DFT results

AgBaLiS2 (P4_2/mmc) by r2SCAN → theoretical density 4.85 g/cm³, decomposition energy (negative if stable) 38 meV per atom, cohesive energy 3.92 eV/atom
SrCuGe (P63/mmc) by r2SCAN → smallest eigenvalue of the plasma frequency tensor 1.06 eV, total solar absorptance of a smooth, flat surface 41 %, plasmonic quality factor −ε_1/ε_2 at 555 nm 0.41, reflectance (555 nm) 65 %, difference in %R between polarizations (λ = 555 nm) 37 points
Ir2LiTl (P6_3/mmc) by SevenNet-l3i5 (machine-learned potential) → lowest optical phonon frequency at Γ (imaginary shown as negative) 24.58 cm-1
iron tetrafluoride (P4_2/mnm) by r²SCAN+U → magnetization M 0.00 Bohr magnetons per atom
Ba3InO9Ru2 (P6_3/mmc) by r2SCAN → mean atomic volume 14.1 Å³/atom [experiment: volume 14.11 Å³/atom (diffraction)]
Cs2NiPt2Se4 (Fmmm) by r²SCAN+rVV10 → calculated bandgap energy 0.93 eV
rutile tin dioxide (P4_2/mnm), +1.5% (001) biaxial strain, out-of-plane dimension fixed by PET-MAD-S 1.6 (machine-learned potential) → strain-induced change in total energy 6.748 meV per atom, mean in-plane stress (negative in compression) 5.704 GPa
Ca2Fe7Ge5 (I4/mmm) by PBEsol → largest local moment 2.30 μ_B, magnetization 0.27 T, unsigned degree of spin polarisation at E_F 23 %, ferromagnetic stabilization energy relative to the lowest competing magnetic order -13 meV per magnetic atom
Ni2ZnAl (Fm-3m) by r2SCAN → ΔE_f -0.46 eV/atom
BiGa2SbTe6 (Pm), 2D sheet, 1L nanosheet by PBE+D3(BJ) → cleavage energy 0.36 J m⁻²
Er3Pt2 (R-3) by r2SCAN (remark: 4f moments left out) → magnetization M 0.00 Bohr magnetons per atom
NbSiZr (P3m1) by PBEsol → theoretical density 6.235 g/cm³, mean nearest-neighbour distance 2.560 Å, cell length a 3.426 Å, c-axis length 5.561 Å, average nearest-neighbor distance at the 6-coordinate Zr site 2.825 Å
ordered W0.5Mo0.5Ge0.5Si1.5 (P4mm) by PBEsol → cell length a 3.222 Å, c-axis length 7.916 Å, theoretical density 8.826 g/cm³, mean nearest-neighbour distance 2.598 Å
CGe3Si4 (Amm2), under uniaxial strain of -0.5% in the [010] direction by revPBE → density of states N(E) averaged over approximately E_F ± 0.2 eV 0.111 states/eV per atom
vacancy-ordered double perovskite rubidium hexachlorostannate by HSE06@PBE → calculated bandgap energy 3.87 eV [experiment: optical gap 4.42 eV (powder, diffuse reflectance)]
MnPTl (P4/nmm) by r²SCAN+rVV10 → theoretical density 7.31 g/cm³, decomposition energy (negative if stable) 62 meV per atom, cohesive energy 3.45 eV/atom, electronic density of states at the Fermi level N(E_F) 0.13 per eV per atom